Calculated properties

formula	space group	system	theory	remark	result	expt.
InS	P63/mmc	-	PET-OMat-S+D3(BJ) (machine-learned potential)	-	lowest optical phonon at the zone centre (negative if imaginary) 24.88 cm⁻¹	-
Ca<sub>2</sub>FeCoB<sub>2</sub>	P-4m2	-	r2SCAN+rVV10	-	log moment slope with log volume 1.88; hydrostatic bulk modulus 49.2 GPa	-
Hf<sub>2</sub>N<sub>2</sub>Se	P6<sub>3</sub>/mmc	at 600 K	r2SCAN	-	lattice thermal conductivity 7.9 W/(m K); isotopically pure lattice thermal conductivity 8.1 W/(m K); lattice thermal conductivity in 100 nm grains 6.1 W/(m K); lattice thermal diffusivity 3.1 mm²/s; isochoric heat capacity 2.60 MJ/(m³ K); heat capacity weighted anharmonic linewidth percent of frequency 1.5	-
GaVO<sub>3</sub>	Pnma	-	r2SCAN+U	-	elastic constant (C11) 451 GPa; elastic constant (C12) 129 GPa; elastic constant (C13) 146 GPa; elastic constant (C22) 249 GPa; elastic constant (C23) 131 GPa; elastic constant (C33) 354 GPa	-
C<sub>26</sub>H<sub>20</sub>Mn<sub>2</sub>N<sub>4</sub>O<sub>12</sub>P<sub>2</sub>	P-1	-	r2SCAN+rVV10	-	shear modulus 7.0 GPa; Young's modulus 18.5 GPa; Poisson ratio 0.33; density 1.86 g/cm³; hydrostatic bulk modulus 16.3 GPa; universal anisotropy index 2.7	-
Ca<sub>2</sub>OI<sub>2</sub>	Ibam	-	diffusion Monte Carlo on cohesion (with LDA's fixed nodes)	-	cohesive energy by diffusion Monte Carlo 4.13 eV per atom	-
Heusler ScNi<sub>2</sub>In	-	-	r2SCAN	-	absorption of a small sphere in water (400 to 700 nm) 21 μm²/μm³; absorption of a small sphere in water (700 to 1350 nm) 6.7 μm²/μm³	-
CaAgP	Pnma	at 300 K	r2SCAN	-	lattice thermal conductivity (a) 1.7 W/(m K); lattice thermal conductivity (b) 2.1 W/(m K); lattice thermal conductivity (c) 1.4 W/(m K)	-
Ba2HfSeS3	Immm	-	r2SCAN+rVV10	-	energy above hull 79 meV/atom; cohesive energy 5.46 eV/atom; density 5.25 g/cm³; formation energy with spin-orbit coupling -2.160 eV/atom	-
gadolinium orthoferrite (FeGdO3)	-	-	r2SCAN+rVV10	without LO-TO splitting	highest zone-center phonon frequency 634 cm-1	highest zone-centre phonon = 640.5 cm⁻¹ (powder, 80 K, Raman)
Pt<sub>3</sub>Rh<sub>2</sub>Al	Cmmm	-	r2SCAN	-	volume 14.4 Å³/atom	-
Cs<sub>2</sub>LiAmAt<sub>6</sub>	Fm-3m	-	r2SCAN+rVV10	-	energy above hull 19 meV/atom; density 6.38 g/cm³; formation energy with spin-orbit coupling -1.209 eV/atom	-
Ni<sub>2</sub>AuSi<sub>4</sub>	R-3m	-	r2SCAN	-	field gradient Vzz (Ni) 1.77 ×10²¹ V/m²; field gradient's asymmetry (Ni) 0.00; quadrupole coupling size (Ni) 6.94 MHz; highest NQR line (Ni) 3.47 MHz	-
CsIO<sub>3</sub>	R3m	-	r2SCAN	doubtful: two programs disagree under PBEsol	mean electron effective mass 0.62 m_e	-
Ag<sub>2</sub>Rh<sub>5</sub>	I4/mmm	-	r2SCAN	-	lowest optical phonon at the zone centre (negative if imaginary) 65.90 cm⁻¹	-
Ba<sub>4</sub>CrSn<sub>3</sub>O<sub>12</sub>	Im-3m	-	r2SCAN+U	-	electron density of states mass 5.7 m_e; effective density of conduction states at 300 K 3.4e+20 per cm³; distance to the next conduction band of its spin 1.78 eV; distance to the conduction bottom of the other spin 1.72 eV; hole mass 3.5 m_e; hole density of states mass 3.4 m_e	-
Mn<sub>2</sub>Ge	Fmmm	-	r2SCAN	-	density 7.00 g/cm³; energy above competing phases 101 meV/atom; cohesive energy 3.53 eV/atom; states at Fermi level 0.55 per eV per atom	-
LaNbSi<sub>3</sub>	P6<sub>3</sub>/mmc	-	PBEsol	-	logarithmic mean energy of the phonons that couple 23.9 meV; London penetration depth without defects 82 nm; coherence length without defects 102 nm; spread of the superconducting gap over the Fermi surface 49 %; product of λ and the phonons' mean square energy 487 meV²	-
C14H16N2O3	P-1	-	r2SCAN+rVV10 shifted to the HSE06 gap	-	refractive index at long wavelengths 1.78; electronic permittivity 3.15; refractive index at 589 nm 1.84; birefringence at long wavelengths 0.366; birefringence at 589 nm 0.447; Abbe number 15	-
Ba(ClO<sub>3</sub>)<sub>2</sub>·H<sub>2</sub>O	C2/c	electrons in the conduction band	r2SCAN + SOC	-	Seebeck coefficient at 600 K (doping 1e+18 per cm³) -771 μV/K; Seebeck coefficient at 600 K (doping 1e+19 per cm³) -572 μV/K; Seebeck coefficient at 600 K (doping 1e+20 per cm³) -374 μV/K; Seebeck coefficient at 600 K (doping 1e+21 per cm³) -178 μV/K	-
ordered Mg<sub>0.4</sub>Zn<sub>0.6</sub>Se<sub>0.8</sub>Te<sub>0.2</sub>	R3m	-	PBEsol	-	lowest optical phonon at the zone centre (negative if imaginary) 24.49 cm⁻¹	-
Cu<sub>3</sub>VO<sub>6</sub>	P-1	-	r2SCAN+rVV10	-	net magnetic moment 0.00 μB/atom	-
Cu<sub>2</sub>ZnSnSe<sub>2</sub>S<sub>2</sub>	C2	-	r2SCAN	-	volume 21.4 Å³/atom	-
ordered Ba<sub>0.5</sub>Ca<sub>0.5</sub>As	P-6m2	-	optB88-vdW	without LO-TO splitting	highest zone-center phonon frequency 213 cm-1	-
YCu3Cr4O12	Im-3	u: 9.0, double counting: following, bands: pbesol, kelvin: 600	PBEsol+DMFT at 600 K with U = 9 eV	-	magnetic ions' share of the states at the poorer edge of the gap by DMFT, taken as 0 if there is no gap or a wide band sets it 0.00 %	-
LaPt<sub>5</sub>Si<sub>2</sub>	Immm	-	r2SCAN	-	colour CIELAB (L*) 77; colour CIELAB (a*) 2; colour CIELAB (b*) 2; colour CIELAB (C*) 3	-
Zr2TiS6	C2/m	at 300 K	r2SCAN+rVV10	-	frequency below which heat is carried in 100 nm grains (50%) 54 cm-1; frequency below which heat is carried in 100 nm grains (90%) 155 cm-1	-
Lu<sub>3</sub>Ni<sub>2</sub>Ge<sub>3</sub>	Cmcm	-	r2SCAN	-	interband ε2 (0.5 eV) 34; interband ε2 (0.75 eV) 41; interband ε2 (1 eV) 29; interband ε2 (1.25 eV) 24; interband ε2 (1.5 eV) 20; interband ε2 (2 eV) 17	-
MnGa<sub>12</sub> (001)	Im-3	7.5 Å film	HSE06	doubtful	density of states within about 0.2 eV of the Fermi level 0.314 states/eV per atom	-
glassy 81.1SiO<sub>2</sub>-8.1Al<sub>2</sub>O<sub>3</sub>-10.8ZrO<sub>2</sub> (mol%)	-	-	r2SCAN	a learned potential made the glass	static dielectric constant 5.267	-
Cr<sub>2</sub>GaC	R3m	-	r2SCAN	-	net magnetic moment 0.00 μB/atom	-
WMo3Se2S6	P-6m2	-	r2SCAN+rVV10 shifted to the HSE06 gap	-	calculated onset above band gap 0.80 eV; onset of direct absorption at 10 per μm 2.14 eV; efficiency of an ideal solar cell 0.5 μm thick by direct absorption 13.7 %	-